Computed values

La5SnGe2 (I4/mcm)
functional: DFT (r2SCAN)
maximum ρλ over the transport axes: 54.8 ×10⁻¹⁶ Ω m²
spin polarization P of the electric current: 33 %

Sr11Mg2Si10 (C2/m)
functional: DFT (r2SCAN)
number of electrons outside the atoms per formula unit: 0.37

Au2NiAs2 (No. 14)
functional: r2SCAN+rVV10
cell volume per atom: 16.8 Å³/atom

behoite (beryllium dihydroxide)
functional: DFT (r2SCAN)
powder SHG coefficient: 0.34 pm/V
largest nonlinear optical coefficient d with fundamental and second harmonic polarised in the same direction: 0.46 pm/V
Miller's rule coefficient Δ: 0.122 pm/V

BeVH (No. 63)
functional: DFT (r2SCAN)
width of the energy range where the principal components of Re ε differ in sign: 0.00 eV
average interband dielectric loss factor ε″ over the 800–2500 nm band: 45

Be2Ac2SiO7 (No. 113)
functional: DFT (r2SCAN)
in-plane electron effective mass m*ab: 0.43 m_e
effective electron mass in the c direction: 0.50 m_e

RbLaBeSe3 (Cmcm)
functional: r2SCAN+rVV10
electric field gradient Vzz at Rb: -1.39 ×10²¹ V/m²
Rb quadrupolar asymmetry parameter ηQ: 0.88
absolute value of the nuclear quadrupole coupling constant of rubidium: 4.49 MHz
highest NQR transition frequency for Rb: 2.52 MHz
electric field gradient Vzz at La: 8.37 ×10²¹ V/m²
La quadrupolar asymmetry parameter ηQ: 0.49

NiVAs (No. 189)
functional: DFT (r2SCAN)
average Bader volume of V: 10.5 Å^3
average Bader volume of Ni: 11.8 Å^3
average Bader volume of As: 17.4 Å^3

Mg2CuTeO6 (No. 1)
functional: DFT (r2SCAN)
B0: 141 GPa

WK2O2F4 (No. 12)
functional: DFT (r2SCAN)
calculated minimum direct band gap with spin-orbit coupling: 2.86 eV

Ni3CuBa2P8 (No. 115)
functional: DFT (r2SCAN)
calculated bandgap: 0.00 eV

hcp Al (P63/mmc)
functional: DFT (r2SCAN)
elastic constant C11: 144 GPa
elastic constant C12: 69.0 GPa
elastic constant C13: 58.5 GPa
elastic constant C33: 141 GPa
elastic constant C44: 18.2 GPa

MgTlSbCl6 (No. 149)
functional: r2SCAN+rVV10
hole effective mass in the ab plane: 2.3 m_e
effective hole mass along the crystallographic c axis: 1.7 m_e

Cu2Te3 (No. 12)
functional: r2SCAN+rVV10
CIELAB lightness L*: 83
a*: 0.00
colour coordinate b*: 7
colour coordinate C* (CIELAB): 7

TlPu2Br6 (P-31m)
functional: r2SCAN+rVV10
E_f: -1.69 eV atom⁻¹

CoPt(001) (P4/mmm) deposited on Cu2CdGeTe4(001) (I-42m)
functional: r2SCAN+rVV10
remark: this method failed a lab check: work of separation
work per unit area to separate the interface into two free surfaces: 2.09 J m-2

Ni3Ge(110) (Pm-3m) deposited on CaZn2P2(0001) (P-3m1)
functional: r2SCAN+rVV10
remark: this method failed a lab check: work of separation
work per unit area to separate the interface into two free surfaces: 3.09 J m-2

nickel gallium oxide (No. 8)
functional: r2SCAN+U
energy above hull (E_hull): 19 meV atom⁻¹
density: 6.14 g/cm3

silicon monophosphide (No. 164)
functional: r2SCAN+rVV10
cell volume per atom: 20.7 Å³/atom
lab value: SiP (Cmc21): volume 20.64 Å³/atom (293 K, diffraction)

TlNaB2Cl8 (No. 148)
functional: r2SCAN + spin-orbit coupling
hole-band spin splitting: 0.00 meV
coefficient α of the SOC-induced valence-band spin splitting: 0.00 eV Å
spin-orbit-induced spin splitting in the conduction band: 0.00 meV
spin-splitting parameter α of the conduction band: 0.00 eV Å

KScO2 (R-3m), (0001) surface, ending in half a plane of K over O, from the bulk band edges
functional: DFT (r2SCAN)
remark: The ionisation energy lies outside the usual range, so it may be wrong; The electron affinity lies outside the usual range, so it may be wrong
surface ionisation energy: 1.09 eV

Au2LaCa (No. 225)
functional: DFT (r2SCAN)
density of states at the Fermi level with spin-orbit coupling: 0.72 per eV per atom

RuTa8 (No. 139), (100) in-plane biaxial strain of +3%, no out-of-plane cell relaxation
functional: DFT (r2SCAN)
average nearest-neighbor distance ⟨dNN⟩: 2.864 Å
smallest first-neighbour distance of tantalum: 2.847 Å
distance from tantalum to the furthest atom in its first coordination sphere: 3.422 Å

PbTcP2O8 (No. 12)
functional: hybrid DFT (HSE06)
calculated minimum direct band gap: 3.35 eV